Simulation summary

NbS3-I (P-1) by r2SCAN+rVV10 → calculated band gap 0.5 eV [experimental value: band gap 1.0 eV (photoconduction edge)]
zircon-type lutetium orthophosphate (I4_1/amd, #141) by HSE06+BSE (remark: doubtful) → binding energy of the lowest Q = 0 exciton 1.833 eV, energy of the first bright exciton 6.261 eV, n(589 nm) with excitonic effects 1.842 [experimental value: refractive index 1.675 (at 589 nm, in the basal plane)]
Ga3PSe3 (Pmn2_1, #31), temperature: 600 K by r²SCAN → phonon thermal conductivity along the a axis 5.4 W/(m K), lattice contribution to the b-axis thermal conductivity 2.0 W/(m K), lattice thermal conductivity along [001] 2.6 W/(m K)
zinc-blende gallium(III) arsenide, H_As center by DD-RSH-CAM (remark: further charges may be stable) → (+2/0) CTL above the VBM 0.62 eV, (+2/0) CTL below the CBM 0.91 eV, (0/-2) CTL above the VBM 1.19 eV, (0/-2) CTL below the CBM 0.34 eV
X2-Y2SiO5 (C2/c), Zr on Y's site, site 8f at 0.14 0.12 0.84, in the growth that favours it most by r2SCAN with HSE06 band edges → charge-state +1 formation energy (E_F at the VB maximum) -4.01 eV, charge-state 0 formation energy (E_F at the VB maximum) 1.40 eV, charge-state -1 formation energy (E_F at the VB maximum) 7.49 eV
KNaIn2Br4 (P2/m, #10) by r2SCAN+rVV10 → 3p orbital population per K atom (occupied states) 6.0, centre of gravity of the occupied K 3p states with respect to the top of the valence band -12.89 eV, 5s orbital population per In atom (occupied states) 1.9, centre of gravity of the occupied In 5s states with respect to the top of the valence band -2.54 eV, 5p orbital population per In atom (occupied states) 0.8, 4p orbital population per Br atom (occupied states) 5.5
Y2Pd2Au(100) (P4/mbm, #127), 14.8 Å slab by DFT-LDA → work function Φ 3.7 eV
Cs2Mg3Zr2S8 (P-1, #2) by r²SCAN (remark: doubtful) → hole eff. mass (directional harmonic avg.) 1.827 m_0
K2SrNpO4 (P2/m), 237Np Mössbauer spectrum by r²SCAN → neptunium isomer shift referenced to NpAl2 -6 mm/s
Ti3NiRhIrGa3 (P-6, #174) by r²SCAN → N_3d(E_F) of Ti in states/(eV·Ti atom) 0.30, N_3d(E_F) of Ni in states/(eV·Ni atom) 0.24, N_4d(E_F) of Rh in states/(eV·Rh atom) 0.077, N_5d(E_F) of Ir in states/(eV·Ir atom) 0.065, N_4s(E_F) of Ga in states/(eV·Ga atom) 0.007, N_4p(E_F) of Ga in states/(eV·Ga atom) 0.11
pyrope garnet Mg3Al2Si3O12, V_Mg center, under the most favorable growth conditions for the defect by r2SCAN with HSE06 band edges (remark: further charges may be stable) → ΔH_f (E_F = E_VBM + E_g/2) 0.37 eV
Ba3CaIrO6 (R-3c, #167) by r2SCAN shifted to the HSE06 gap → calculated energy difference ΔE (absorption onset minus band gap) 0.12 eV, E_onset (direct absorption, α = 10/μm) 1.59 eV, α_dir(589 nm) 0.17 per μm, ideal solar conversion efficiency of a 0.5 micron thick PV cell without phonon-assisted absorption 16.7 %
Sr2SbI (R-3m, #166) by RS-DDH → calculated band gap 2.2 eV
Ti3Se4(001) (C2/m, #12), outermost layer a half layer of Se, subsurface a half layer of Ti, a half layer of Se and Ti by r²SCAN → atom-projected moment m of the Ti atoms closest to the surface 0.92 Bohr magnetons
Sc3Ni2Zn (P4/mmm, #123), lattice parameters set to Sc3Pd2Zn values by HSE → calculated band gap 0.0 eV
Na2Pd3O4 (Immm), Ga substituting for Pd (site 2 of 2), 1 in 12 by GAM (remark: doubtful: it includes the strain energy of another functional's geometry) → substitution energy -2.0 eV